DFT results

- La<sub>8</sub>PtGe<sub>5</sub> (I-4): r2SCAN bulk elastic modulus 52 GPa
- rock salt EuS: r2SCAN V/N 25 Å3/atom; vs experimental value: volume = 26.58 Å³/atom (diffraction)
- Ag<sub>2</sub>HgSiSe<sub>3</sub>S (Cm): HSE06 + SOC intrinsic conductivity per unit relaxation time (σ/τ) along the best-conducting principal axis at T = 600 K 4.9e-05 ×10¹⁸ per Ω m s, intrinsic conductivity per unit relaxation time (σ/τ) along the best-conducting principal axis at T = 900 K 0.0050 ×10¹⁸ per Ω m s, second-largest eigenvalue of the σ/τ tensor at zero doping and 600 K 2.7e-05 ×10¹⁸ per Ω m s, second-largest eigenvalue of the σ/τ tensor at zero doping and 900 K 0.0026 ×10¹⁸ per Ω m s, undoped electrical conductivity normalised by relaxation time τ (third principal axis, 600 K) 2.4e-05 ×10¹⁸ per Ω m s, undoped electrical conductivity normalised by relaxation time τ (third principal axis, 900 K) 0.0025 ×10¹⁸ per Ω m s
- Nb<sub>3</sub>SeBr<sub>4</sub>Cl<sub>3</sub> (P3m1): r2SCAN+rVV10 shifted to the HSE06 gap refractive index for 589 nm light polarised normal to the c axis 2.39, c-axis refractive index at 589 nm 2.58
- CaSO<sub>4</sub> (P6<sub>2</sub>22): HSE06 theoretical minimum direct energy gap 7.60 eV
- Ba<sub>3</sub>Al(BO<sub>3</sub>)<sub>3</sub> (R-3), at 300 K: r2SCAN phonon thermal conductivity 3.2 W/m·K, κ<sub>L</sub> (isotopically pure) 3.2 W/m·K, lattice thermal conductivity including grain-boundary scattering (100 nm grains) 2.2 W/m·K, phonon thermal diffusivity D<sub>ph</sub> 1.5 mm²/s, volumetric heat capacity at constant volume 2.16 MJ/(m³ K), heat-capacity-weighted relative anharmonic linewidth (% of phonon frequency) 1.9
- Ba3Ga2Al4 (C2/m): r2SCAN intraband plasma frequency 2.71 eV, v<sub>F</sub>,rms 3.96 ×10⁵ m/s, ρ·λ 30.1 ×10⁻¹⁶ Ω m², ω<sub>p</sub>,min 1.87 eV, maximum plasma frequency 3.45 eV, best-axis ρλ 19.2 ×10⁻¹⁶ Ω m²
- pyrite-type MgO<sub>2</sub>, O-site N: r2SCAN with HSE06 band edges (0/+) defect level above the top of the valence band 1.52 eV, (0/+) defect level below the bottom of the conduction band 4.84 eV, (-/0) defect level above the top of the valence band 2.88 eV, (-/0) defect level below the bottom of the conduction band 3.48 eV
- Mg7SiN6 (Ibam): the RPA on formation and cohesion (on r2SCAN's orbitals) RPA atomization energy per atom 4.00 eV atom⁻¹, RPA formation energy -0.95 eV atom⁻¹
- ScO<sub>3</sub> (Cmcm): SG4 V/N 10 Å3/atom
- orthorhombic TiSi(210) on tetragonal AgYTe<sub>2</sub>(001): r2SCAN+rVV10 shortest interfacial contact distance 2.82 angstrom, interface dipole Δ 0.327 eV
- TaNb<sub>5</sub>AsBi<sub>5</sub> (Imm2): MACE-MPA-0 (machine-learned potential) Hill shear modulus 33.48 GPa, Young's modulus E in the Hill approximation 92.06 GPa, VRH Poisson's ratio 0.375, polycrystalline longitudinal elastic wave velocity v<sub>l</sub> 3.886 km s⁻¹, v<sub>t</sub> (polycrystal) 1.740 km s⁻¹, elastic Debye temperature θ<sub>D</sub> 208.3 K
- orthorhombic Ag<sub>3</sub>Sn(001) on trigonal Ge<sub>2</sub>Sb<sub>2</sub>Te<sub>5</sub>(0001): r2SCAN+rVV10 shortest interfacial contact distance 2.95 angstrom, interface dipole Δ 0.163 eV
- wurtzite BAs (P63mc): r2SCAN shifted to the HSE06 gap static refractive index n(0) 2.92, high-frequency relative permittivity 8.51, RI at 589 nm 3.07, zero-frequency electronic birefringence Δn(0) 0.081, birefringence value (Δn) at λ = 589 nm 0.109, energy at which direct absorption first reaches 1 per micrometre 3.56 eV; vs experimental value: BAs (F-43m): refractive index = 3.29 (at 657 nm, Fabry-Perot interference)
- HoRh (Pm-3m): r2SCAN temperature coefficient of resistivity at 300 K 0.34 % per K, electrical resistivity at 77 K 1.3 μΩ-cm, 8 nm wire resistivity at 300 K along the best of three axes 19 μΩ-cm, current-weighted average electron MFP ⟨ℓ⟩ at 300 K 26 nm, τ<sub>Drude</sub> (300 K) 37 fs, electronic contribution to the thermal conductivity at 300 K (Wiedemann–Franz law) 120 W/m·K
- Ti<sub>5</sub>In (P-62m): r2SCAN Ti 3d projected DOS at the Fermi level (states/eV per Ti atom) 0.80, In 5s projected DOS at the Fermi level (states/eV per In atom) 0.012, In 5p projected DOS at the Fermi level (states/eV per In atom) 0.14